Task: estimate the r2SCAN result for the yttrium manganese iridium germanide Y₂MnIr₄Ge₃ in P4̄m2, tetragonal.
Answer: mean atomic volume 17.7 Å3/atom

Task: estimate the r2SCAN result for the barium tantalum ruthenium arsenide BaTaRuAs₂ in I4̄m2, tetragonal.
Answer: mean atomic volume 22.4 Å3/atom

Task: estimate the r2SCAN+rVV10 result for KTlPb2Cl6 in R3.
Answer: mean atomic volume 32.1 Å3/atom

Task: estimate the PET-OMat-S (machine-learned potential) result for Mg₃NSb in Pm3̄m, cubic (at 4 gigapascals).
Answer: mean atomic volume 16.1 Å3/atom

Q: What does HSE06 give for Sr2ZnS2F2 in P-4m2?
A: The mean atomic volume is 19.2 Å3/atom.

Q: What does GFN1-xTB (tight binding) give for the gallium aluminum arsenide GaAl₃As₄ in P4̄3m, cubic?
A: The mean atomic volume is 22.2 Å3/atom.

Q: What does r2SCAN give for the cobalt aluminum germanide Co₅Al₄Ge in P4/mmm, tetragonal (+0.5% strain applied along the [001] axis)?
A: The mean atomic volume is 11.5 Å3/atom.

Q: What does r2SCAN give for MgPd3Al9 in C2/m?
A: The mean atomic volume is 16.1 Å3/atom.

Q: What does r2SCAN give for the magnesium lithium tin sulfide MgLi₂SnS₄ in I4̄2m, tetragonal?
A: The mean atomic volume is 22.1 Å3/atom.

In experiments on CuAlSe2 (I-42d), the volume is 21.54 Å³/atom (diffraction).
Task: estimate the r2SCAN result for chalcopyrite copper aluminum diselenide.
Answer: mean atomic volume 21.6 Å3/atom

Q: What does SCAN+rVV10 give for In2SnTeO8 in Cmmm (at 2 GPa)?
A: The mean atomic volume is 12.2 Å3/atom.

Q: What does r2SCAN give for the cesium beryllium arsenide CsBe₄As₃ in P4/mmm, tetragonal (-1.5% strain applied along the [001] axis)?
A: The mean atomic volume is 18.7 Å3/atom.

Experiment gives NiWO4 (P2/c) a volume of 10.65 Å³/atom (diffraction).
Task: estimate the PBEsol result for NiWO4 in P2/c (remark: not the ground state).
Answer: mean atomic volume 10.4 Å3/atom

Q: What does r2SCAN give for the magnesium manganese antimonide MgMnSb in P4/nmm, tetragonal?
A: The mean atomic volume is 20.9 Å3/atom.

Task: estimate the PBEsol result for La₆Sb₃Se₂S in C2/m, monoclinic.
Answer: mean atomic volume 30.2 Å3/atom

Task: estimate the PBE0 result for the actinium zirconium niobium oxide AcZrNbO₆ in P2₁/c, monoclinic.
Answer: mean atomic volume 13.9 Å3/atom